Calculated properties

triclinic P₄S₅ (space group P1, no. 1) / r2SCAN+D4 / V/N: 27 Å^3/atom [observed: P4S5 (P21/m): volume 23.20 Å³/atom (diffraction)]
tetragonal AuRbBrCl₂ (space group P4/m, no. 83) / r2SCAN+rVV10 / V/N: 29 Å^3/atom
fcc Ca (space group Fm-3m, no. 225), at a pressure of 1.5 GPa / MEAM (force field) / V/N: 41 Å^3/atom [observed: Ca (Fm-3m) at ambient pressure: volume 43.93 Å³/atom (298 K, diffraction)]
half-Heusler LuPdSb (space group F-43m) / LDA / V/N: 22 Å^3/atom
monoclinic Pb₂SiSe₄ (space group P2/c, no. 13) / r²SCAN / V/N: 32 Å^3/atom [observed: Pb2SiSe4 (P21/c): volume 27.97 Å³/atom (diffraction)]
triclinic AsPTe₃ (space group P1, no. 1) / HSE06+D3 / V/N: 28 Å^3/atom
tetragonal Mn₂ZnO₄ (space group I4₁/a, no. 88) / r²SCAN / V/N: 11 Å^3/atom [observed: Mn2ZnO4 (I41/amd): volume 10.80 Å³/atom (diffraction)]
monoclinic Au₃CoCl₆ (space group C2/m, no. 12) / r2SCAN+rVV10 / V/N: 21 Å^3/atom